Simulation summary

[an estimate of Ce³⁺'s light (r²SCAN+U ΔSCF and a learned potential's force constants)] Ba₂Ca₃Si₂N₆ (C2/m, No. 12): estimated ΔE_Stokes(Ce³⁺) = 0.29 eV, estimated FWHM of each of the two Ce³⁺ emission bands at 300 K = 225 meV